Computed values

LAK gives C49 TiSi2 (Cmcm) (remark: doubtful: it includes the strain energy of another functional's geometry) an E_f of -0.42 eV per atom. Measurements on TiSi2 (Fddd) find a formation enthalpy of -160 kJ/mol (mass spectrometry).